Simulation summary

* Ti2MoGa in Fm-3m: PBEsol+DMFT γel 7.276 mJ/(mol K²)
* Ru5Hf2SiB2 in #127: r²SCAN hull distance 0.0 meV atom⁻¹, atomization energy per atom 6.92 eV/atom, density of states at the Fermi level 0.36 per eV per atom, γ_band 8.5 mJ/(mol K²), theoretical density 11.73 g/cm³, DFT+SOC formation energy -0.798 eV/atom
* ZnCoSc in #74: PBEsol+DMFT γel 5.535 mJ/(mol K²)
* InLa in #123: r²SCAN hull distance 21 meV atom⁻¹, atomization energy per atom 3.80 eV/atom, density of states at the Fermi level 0.61 per eV per atom, γ_band 2.86 mJ/(mol K²), theoretical density 6.87 g/cm³
* Mn3O4 in Pbcm: r2SCAN+U constant-volume heat capacity at 50 K 16.8 J/(mol K), constant-volume heat capacity at 100 K 53.9 J/(mol K), constant-volume heat capacity at 200 K 109.2 J/(mol K), constant-volume heat capacity at 298 K 137.2 J/(mol K), constant-volume heat capacity at 600 K 163.8 J/(mol K), constant-volume heat capacity at 1000 K 170.1 J/(mol K); vs expt.: Mn3O4 (hausmannite, I41/amd): heat capacity = 139.66 J/(mol K) (298 K)
* CH2N4 in #1: r2SCAN+rVV10 vib. entropy (50 K) 13.3 J/(mol K), vib. entropy (100 K) 34.3 J/(mol K), vib. entropy (200 K) 65.1 J/(mol K), vib. entropy (298 K) 88.2 J/(mol K), vib. entropy (600 K) 149.8 J/(mol K), vib. entropy (1000 K) 215.6 J/(mol K); vs expt.: standard entropy = 96.39 J/(mol K) (298.15 K, vacuum adiabatic calorimetry from 5 K)
* In2La5Ge in #55: r²SCAN hull distance 44 meV atom⁻¹, atomization energy per atom 4.15 eV/atom, density of states at the Fermi level 0.80 per eV per atom, γ_band 15.12 mJ/(mol K²), theoretical density 6.50 g/cm³
* Hf6Nb2CrIn3 in Cmmm: PBEsol+DMFT γel 23.94 mJ/(mol K²)
* Ni6La6P17 in #217: r2SCAN, quasi-harmonic to first order, at constant pressure, with the electrons' part, if any heat capacity at constant pressure at 300 K (r2SCAN) 650 J/(mol K)
* G-phase Ni16Hf6Si7: r²SCAN hull distance 0.0 meV atom⁻¹, atomization energy per atom 5.80 eV/atom, density of states at the Fermi level 0.50 per eV per atom, γ_band 33.9 mJ/(mol K²), theoretical density 10.1 g/cm³, DFT+SOC formation energy -0.795 eV/atom
* Nb2Si in #140: PBEsol+DMFT γel 4.899 mJ/(mol K²)
* B20 RuGe in #198, element: Ge: r2SCAN, harmonic, at constant volume Cv (r2SCAN, harmonic, T = 298 K) 46.0 J/(mol K)
* HfNiBaS3 in #63: r²SCAN hull distance 54 meV atom⁻¹, atomization energy per atom 5.38 eV/atom, density of states at the Fermi level 0.09 per eV per atom, γ_band 1.26 mJ/(mol K²), theoretical density 6.39 g/cm³, DFT+SOC formation energy -1.727 eV/atom
* Zn6AgMn in #123: r²SCAN hull distance 28 meV atom⁻¹, atomization energy per atom 1.91 eV/atom, density of states at the Fermi level 0.28 per eV per atom, γ_band 5.28 mJ/(mol K²), theoretical density 8.02 g/cm³
* amorphous Ta76Nb24 oxide: r2SCAN+rVV10 (remark: a learned potential made the glass) vibrational entropy (300 K) 2.44 k_B per atom, zero-point energy (ZPE) 71.4 meV atom⁻¹
* VTaSiC3 in #156: PBEsol+DMFT γel 6.384 mJ/(mol K²)